DFT results

Crystal  Space group  Case  Functional  Volume [Å³ per atom]  expt.
tetragonal Zn6Pd6Rh2Te  P4mm  -  DFT-r2SCAN  15  -
monoclinic Ag5LaS4  C2/m  -  DFT-r2SCAN  22  -
tetragonal ordered In0.5Al0.5N  I-42d  -1% uniaxial strain along [001]  AM05  13  -
orthorhombic MnMoWNb  Imm2  -  DFT-r2SCAN  15  -
Au4InSb3  Cmmm  -0.75% biaxial strain in the (010) plane  BEEF-vdW  24  -
orthorhombic MgGeN2  Pna21  -  DFT-HSE06  12  -
orthorhombic Co5Ru3  Cmmm  -  PET-OMat-S (machine-learned potential)  12  -
NiAs-type MgTe  P63/mmc  -1% uniaxial strain along [11-20]  DFT-r2SCAN  26  unstrained MgTe (P63mc): volume 32.42 Å³/atom (diffraction)
monoclinic Ga3V4Ta2N3  C2/c  -  DFT-r2SCAN  12  -
tetragonal CdAg4Sc5  P4/mmm  -  r2SCAN+D3(BJ)  20  -
Sc2S1.9Se1.1  Fddd  disordered solid solution  DFT-r2SCAN  22  -
hexagonal InHf4C2As  P-6m2  -  DFT-PBEsol  16  -
orthorhombic WCdY2O7  Cmcm  -  DFT-r2SCAN  13  -
orthorhombic Ba3NSe  Cmcm  -  DFT-r2SCAN  35  -
zinc blende CdSe  -  -  HSE06+D3  28  CdSe (P63mc): volume 28.05 Å³/atom (diffraction)
trigonal YGeO3  P-31m  -  DFT-r2SCAN  16  -